First-principles data

[r2SCAN meta-GGA] PtCu2Ag5 in P4/mmm: volume per atom = 15.6 Å^3/atom
[GGA-PBEsol] In3Al3As4Bi2 in Cm: volume per atom = 28.2 Å^3/atom
[r2SCAN+rVV10] IrRuBa2Ge2 in P-4m2: volume per atom = 25.7 Å^3/atom
[r2SCAN meta-GGA] α-AlCe3: volume per atom = 26.4 Å^3/atom; vs measured: volume = 29.27 Å³/atom (diffraction)